DFT results

* Fe5GeO8 (No. 216): r²SCAN maximum local magnetic moment 3.53 Bohr magnetons, saturation magnetisation μ_0M_s 0.95 T, FM stabilisation energy against the most favourable competing order -141 meV per magnetic atom
* SnGa2Fe (No. 81): r²SCAN (remark: the magnetic order is undecided) maximum local magnetic moment 2.75 Bohr magnetons, saturation magnetisation μ_0M_s 0.36 T, magnitude of the spin polarization at the Fermi level 11 %, FM stabilisation energy against the most favourable competing order 2 meV per magnetic atom
* LaNiInRuO6 (P21/c): r2SCAN+U maximum local magnetic moment 1.68 Bohr magnetons, saturation magnetisation μ_0M_s 0.00 T, FM stabilisation energy against the most favourable competing order -29 meV per magnetic atom
* Fe2TeI3 (No. 8): r2SCAN+U+rVV10 (remark: the magnetic order is undecided) maximum local magnetic moment 3.66 Bohr magnetons, saturation magnetisation μ_0M_s 0.00 T, FM stabilisation energy against the most favourable competing order -106 meV per magnetic atom
* NpY2O6 (No. 71): r2SCAN+rVV10 (remark: the magnetic order is undecided) maximum local magnetic moment 1.07 Bohr magnetons, saturation magnetisation μ_0M_s 0.10 T, FM stabilisation energy against the most favourable competing order 0.0 meV per magnetic atom
* CrNbRuSe6 (C2/m): r2SCAN+rVV10 maximum local magnetic moment 2.25 Bohr magnetons, saturation magnetisation μ_0M_s 0.00 T, magnitude of the spin polarization at the Fermi level 0.00 %, FM stabilisation energy against the most favourable competing order -34 meV per magnetic atom
* GaCr3Ti3Ge2 (No. 189): r²SCAN maximum local magnetic moment 2.32 Bohr magnetons, saturation magnetisation μ_0M_s 0.41 T, magnitude of the spin polarization at the Fermi level 2 %, FM stabilisation energy against the most favourable competing order 104.7 meV per magnetic atom
* U3N5 (No. 14): r²SCAN maximum local magnetic moment 0.91 Bohr magnetons, saturation magnetisation μ_0M_s 0.31 T, FM stabilisation energy against the most favourable competing order 5 meV per magnetic atom
* Ir5Ni3Ba2 (No. 191): r²SCAN (remark: the magnetic order is undecided) maximum local magnetic moment 0.49 Bohr magnetons, saturation magnetisation μ_0M_s 0.07 T, magnitude of the spin polarization at the Fermi level 14 %, FM stabilisation energy against the most favourable competing order 1 meV per magnetic atom
* IrPa3Sr8F44 (No. 1): r²SCAN (remark: the magnetic order is undecided) maximum local magnetic moment 0.52 Bohr magnetons, saturation magnetisation μ_0M_s 0.03 T, FM stabilisation energy against the most favourable competing order 0.0 meV per magnetic atom
* NbPt2Zn (I4/mmm): r²SCAN (remark: the magnetic order is undecided) maximum local magnetic moment 0.37 Bohr magnetons, saturation magnetisation μ_0M_s 0.14 T, magnitude of the spin polarization at the Fermi level 5 %, FM stabilisation energy against the most favourable competing order 3 meV per magnetic atom
* GaNi3 (No. 194): r²SCAN (remark: the magnetic order is undecided) maximum local magnetic moment 0.40 Bohr magnetons, saturation magnetisation μ_0M_s 0.00 T, magnitude of the spin polarization at the Fermi level 0.00 %, FM stabilisation energy against the most favourable competing order -2 meV per magnetic atom; vs measured: GaNi3 (Pm-3m): saturation moment per atom = 0.029 μB (doped with 0.1 at.% Fe; printed per Fe atom, magnetization)
* Al3FeTa2 (No. 166): r²SCAN maximum local magnetic moment 2.33 Bohr magnetons, saturation magnetisation μ_0M_s 0.33 T, magnitude of the spin polarization at the Fermi level 26 %, FM stabilisation energy against the most favourable competing order 28 meV per magnetic atom
* Mo2Si2O7 (No. 14): r2SCAN+U maximum local magnetic moment 1.76 Bohr magnetons, saturation magnetisation μ_0M_s 0.00 T, FM stabilisation energy against the most favourable competing order -4 meV per magnetic atom
* Ni4Bi3LaO12 (No. 1): r2SCAN+U maximum local magnetic moment 1.66 Bohr magnetons, saturation magnetisation μ_0M_s 0.00 T, FM stabilisation energy against the most favourable competing order -66 meV per magnetic atom
* W8Cr7Sr16SbO48 (No. 1): r2SCAN+U maximum local magnetic moment 2.34 Bohr magnetons, saturation magnetisation μ_0M_s 0.15 T, FM stabilisation energy against the most favourable competing order -77 meV per magnetic atom
* Na2AgTiCl6 (P-31c): r²SCAN (remark: the magnetic order is undecided) maximum local magnetic moment 0.82 Bohr magnetons, saturation magnetisation μ_0M_s 0.05 T, FM stabilisation energy against the most favourable competing order 0.0 meV per magnetic atom
* Mo4Mn3MgO16 (No. 12): r2SCAN+U maximum local magnetic moment 4.18 Bohr magnetons, saturation magnetisation μ_0M_s 0.00 T, FM stabilisation energy against the most favourable competing order -5 meV per magnetic atom
* AgCuO2 (P63/mmc): r2SCAN+U maximum local magnetic moment 0.96 Bohr magnetons, saturation magnetisation μ_0M_s 0.00 T, FM stabilisation energy against the most favourable competing order -9 meV per magnetic atom
* Ni16Mn3Cr3Si7 (No. 160): r²SCAN maximum local magnetic moment 3.93 Bohr magnetons, saturation magnetisation μ_0M_s 0.32 T, magnitude of the spin polarization at the Fermi level 3 %, FM stabilisation energy against the most favourable competing order -114 meV per magnetic atom
* TiCr2O7 (No. 5): r2SCAN+U (remark: the magnetic order is undecided) maximum local magnetic moment 0.84 Bohr magnetons, saturation magnetisation μ_0M_s 0.17 T, magnitude of the spin polarization at the Fermi level 100 %, FM stabilisation energy against the most favourable competing order 0.0 meV per magnetic atom
* iron(II) orthogermanate (Fe2GeO4) (No. 227): HSE maximum local magnetic moment 3.49 Bohr magnetons, saturation magnetisation μ_0M_s 0.00 T; vs measured: ordered moment = 4.05 μB (for Fe, 1.8 K, neutron powder diffraction)